Calculated properties

Formula; Symmetry; System; Method; Remark; Result; measured
half-Heusler LiCdAs; -; 300 K; DFT (r2SCAN); -; "wavenumber below which vibrational modes carry 50% of the heat current 38 cm-1; wavenumber below which vibrational modes carry 90% of the heat current 64 cm-1"; -
RuSb2(101) covered by SnO2(110); -; -; r2SCAN+rVV10; -; "ideal work of separation (W_sep) 1.61 J/m2; minimum distance across the interface d_min 2.05 Å; interfacial dipole 1.11 eV"; -
BaMg3Ga; P21/m, monoclinic; -; DFT (r2SCAN); metallic, and in good metals electrons carry most of the heat; "Pugh ratio (K/G) 1.51; speed of longitudinal sound waves 3.98 km s⁻¹; shear sound velocity 2.36 km s⁻¹; mean sound speed 2.62 km s⁻¹; Debye temperature (ΘD) 257 K; minimum lattice thermal conductivity 0.53 W/(m K)"; -
Rb2Al2BiAsH2; Pm; 3 + 3 superlattice; DFT (PBEsol); -; volume per atom 25.5 A^3/atom; -
Pt4AlGa3Ge4; P-43m, cubic; -; CHGNet 0.3.0 (machine-learned potential); without LO-TO splitting; highest phonon wavenumber at q = 0 (without LO–TO splitting) 167 cm-1; -
Eu3In2P4; Pnnm, orthorhombic; -; r2SCAN+rVV10; -; volume per atom 24.8 A^3/atom; volume 25.59 Å³/atom (90 K, diffraction)
CdGeAs2(110)/AlInAs2(100) [zincblende (110)] heterointerface; -; -; hybrid DFT (HSE06); not checked against measurements; "VBO (CdGeAs2 relative to AlInAs2) 0.21 eV; CBO (CdGeAs2 relative to AlInAs2) -0.75 eV"; -
CaPtCuGa2; I-4m2, tetragonal; -; DFT (r2SCAN); -; "real permittivity ε′ at 633 nm -12; optical dielectric constant (imaginary part, 633 nm) 8.7"; -
Hf2TiRh; P4/mmm, tetragonal; -; DFT (r2SCAN); -; "logarithmic volume derivative of the magnetic moment 1.02; bulk modulus 142 GPa"; -
Pm-3m BaMoO3(100) on I4/m Ti5Te4(110); -; -; r2SCAN+rVV10; -; "ideal work of separation (W_sep) 1.37 J/m2; minimum distance across the interface d_min 1.90 Å; work function difference (BaMoO3 minus Ti5Te4) -0.421 eV"; -
ZnHfN2; P3m1, trigonal; -; the study of doping limits (r2SCAN, against HSE06's band edges); -; "n-type doping limit below the CBM 1.101 eV; p-type pinning level E_pin − E_VBM 1.19 eV"; -
ordered ZnS0.5Te0.5; P3m1, trigonal; -1.2% equibiaxial strain in (11-20); Stillinger-Weber (force field); without LO-TO splitting; highest phonon wavenumber at q = 0 (without LO–TO splitting) 448 cm-1; -
KCaBN2; I-4m2; -; PET-MAD-S 1.6 (machine-learned potential); -; formation energy per atom -0.88 eV per atom; -
Ba4Se3Br; I4/mmm, tetragonal; -; Boltzmann equation in r2SCAN+rVV10; "without scattering by electrons; metallic, and in good metals electrons carry most of the heat; the lattice part leaves out scattering by electrons, so may be too high"; "ratio of largest to smallest principal lattice thermal conductivity at room temperature from the phonon Boltzmann equation at the r²SCAN level 1.20; lowest principal lattice thermal conductivity at room temperature from the phonon Boltzmann equation with r2SCAN force constants 7.96 W/(m K); orientation-averaged phonon thermal conductivity at room temperature from r²SCAN Boltzmann transport calculations 9.02 W/(m K); orientationally averaged lattice contribution to the thermal conductivity for a crystallite size of 20 nm at room temperature (vdW-corrected r2SCAN) 2.89 W/(m K)"; -
As2Se3; P-3m1; -; HSE06+D3(BJ); -; computed minimum direct band gap 0.919 eV; As2Se3 (phase not stated): smallest direct gap 2.2 eV (single crystal, optical absorption and photoconduction)
Sr2NiN2; I4/mmm, tetragonal; -; DFT (r2SCAN); -; formation energy per atom -0.73 eV per atom; -